Computed values

At the r2SCAN level, Zn2Rh3Fe (space group P-3m1, #164) shows a bulk modulus B0 of 204 GPa.

At the r2SCAN level, ZnAl2SiN4 (space group P21) shows a bulk modulus B0 of 213 GPa.

According to MS2, orthorhombic BeSiN2 (space group Pna21) has a bulk modulus B0 of 237 GPa.

According to PBEsol, Cd4Rh2Mn (space group P4/mmm, #123) has a bulk modulus B0 of 112 GPa.

At the r²SCAN+rVV10 level, C20H24N2O6S2 (space group P-1, #2) shows a bulk modulus B0 of 14 GPa.

According to r2SCAN, SnZr2Ca3N6 (space group C2/m, #12) has a bulk modulus B0 of 167 GPa.

At the PBE level, tetragonal LuLiF4 shows a bulk modulus B0 of 82 GPa. Experiment gives it a bulk modulus of 85 GPa (scheelite, 298 K, Birch-Murnaghan fit, synchrotron powder XRD).

At the r2SCAN level, SnAu4O4 (space group P42/n, #86) shows a bulk modulus B0 of 72 GPa.

According to r2SCAN, PtGe2 (space group P21/c, #14) has a bulk modulus B0 of 123 GPa.

According to r2SCAN, V2Sr2O7 (space group P-1, #2) has a bulk modulus B0 of 76 GPa.

At the r2SCAN level, Ir19Tm5P12 (space group P-62m, #189) shows a bulk modulus B0 of 224 GPa.

At the r²SCAN+rVV10 level, Bi2Ag3K2Rb (space group R-3m, #166) shows a bulk modulus B0 of 22 GPa.

According to PBEsol, PbB2ZrSO5 (space group P1, #1) has a bulk modulus B0 of 65 GPa.

According to PET-OMat-S (machine-learned potential), V3WO8 (space group Immm, #71) has a bulk modulus B0 of 198 GPa.

At the r2SCAN level, Ga2Ti2O7 (space group C2/c) shows a bulk modulus B0 of 105 GPa.

At the r2SCAN level, CaLaNi (space group Cmcm) shows a bulk modulus B0 of 31 GPa.

According to PET-OMat-S (machine-learned potential), V5NbC2As2 (space group Amm2, #38) has a bulk modulus B0 of 181 GPa.

At the r2SCAN level, Sn2NiTa6 (space group P-62m, #189) shows a bulk modulus B0 of 185 GPa.

At the PET-OMat-S (machine-learned potential) level, KN3 (space group R-3m, #166) shows a bulk modulus B0 of 16 GPa. When KN3 (I4/mcm) is measured, the bulk modulus is 18.6 GPa (powder, X-ray equation of state).

At the r2SCAN level, AlPdNi4P (space group P4/mmm, #123) shows a bulk modulus B0 of 201 GPa.

According to r²SCAN+rVV10, Tl2TeO6 (space group P2/c, #13) has a bulk modulus B0 of 126 GPa.

According to r2SCAN, V3GaAl (space group C2/m) has a bulk modulus B0 of 119 GPa.

According to r2SCAN, NdOBr (space group P4/nmm, #129) has a bulk modulus B0 of 30 GPa.

At the r²SCAN+D4 level, Li2ZrF6 (space group P-31m) shows a bulk modulus B0 of 68 GPa.